DFT results

Mn3Si (Pm-3n) (at 8 GPa) was studied in PBEsol+DMFT, where its Sommerfeld coefficient equals 30.104 mJ/(mol K²). Measurements on Mn3Si (Fm-3m) find a Sommerfeld coefficient of 68.8 mJ/(mol K²) (roughly, at low temperatures, from the heat capacity, on a polycrystal). Within PBEsol+DMFT, WCrTa2N2 (P4mm) is found to have a Sommerfeld coefficient of 4.086 mJ/(mol K²). VN (P-62m) was studied in PBEsol+DMFT, where its Sommerfeld coefficient equals 1.548 mJ/(mol K²). Measurements on VN (B1, Fm-3m) find a Sommerfeld coefficient of 8.6 mJ/(mol K²) (low-temperature specific heat). Within PBEsol+DMFT, CoIr2Y2 (Immm) (at 5 GPa) is found to have a Sommerfeld coefficient of 42.510 mJ/(mol K²). Within PBEsol+DMFT, NiMgH3 (Pm-3m) is found to have a Sommerfeld coefficient of 1.510 mJ/(mol K²). Within PBEsol+DMFT, VTa2C3 (P-3m1) is found to have a Sommerfeld coefficient of 6.834 mJ/(mol K²). NbHf2CN2 (I4mm) was studied in PBEsol+DMFT, where its Sommerfeld coefficient equals 4.590 mJ/(mol K²). Within PBEsol+DMFT, AlRhSr2 (R3m) is found to have a Sommerfeld coefficient of 6.972 mJ/(mol K²). NiPdAg3 (P2/m) was studied in PBEsol+DMFT, where its Sommerfeld coefficient equals 11.545 mJ/(mol K²). Ni4HfMg3 (P4/mmm) was studied in PBEsol+DMFT, where its Sommerfeld coefficient equals 14.416 mJ/(mol K²). PtRuZrSc (F-43m) (+1% biaxial strain in the (001) plane) was studied in PBEsol+DMFT, where its Sommerfeld coefficient equals 6.788 mJ/(mol K²). CuCoRuTi3 (P4mm) was studied in PBEsol+DMFT, where its Sommerfeld coefficient equals 13.680 mJ/(mol K²). AlInV4C2 (P-6m2) was studied in PBEsol+DMFT, where its Sommerfeld coefficient equals 14.080 mJ/(mol K²). A (100)-oriented film of Mn2HfP2 (about 8 Å thick (on the ordered crystal's own axes), with Fe for the outermost Mn) was studied in PBEsol+DMFT, where its Sommerfeld coefficient equals 13.090 mJ/(mol K²). Within PBEsol+DMFT, Fe2YO (Imma) (-1.5% uniaxial strain along [010]) (remark: doubtful: the result may have an error that comes from the set-up or the analysis) is found to have a Sommerfeld coefficient of 57.44 mJ/(mol K²). CoPd5 (R32) (-3% biaxial strain in the (0001) plane) was studied in PBEsol+DMFT, where its Sommerfeld coefficient equals 82.02 mJ/(mol K²). Within PBEsol+DMFT, ordered Hf0.5Ti0.5B2 (P6/mmm) (1 + 1 superlattice) is found to have a Sommerfeld coefficient of 0.879 mJ/(mol K²). The (101) surface of VSn2 (I4/mcm) (4.1 Å film) was studied in PBEsol+DMFT, where its Sommerfeld coefficient equals 6.438 mJ/(mol K²). The (110) surface of RhMnTiHf (P4mm) (4.4 Å film) was studied in PBEsol+DMFT, where its Sommerfeld coefficient equals 57.84 mJ/(mol K²). Within PBEsol+DMFT, Zr6PdSe2 (P-62m) is found to have a Sommerfeld coefficient of 11.529 mJ/(mol K²). ReTiV2S8 (Pm) was studied in PBEsol+DMFT, where its Sommerfeld coefficient equals 7.50 mJ/(mol K²). Within PBEsol+DMFT, In2AuNi (P-3m1) is found to have a Sommerfeld coefficient of 4.216 mJ/(mol K²). Within PBEsol+DMFT, Ga2ZnRh4Mg (P4/mmm) (P4/mmm order with 100% unlike pairs) is found to have a Sommerfeld coefficient of 5.680 mJ/(mol K²). Co3Sr2Sb4 (P-4m2) was studied in PBEsol+DMFT, where its Sommerfeld coefficient equals 51.228 mJ/(mol K²).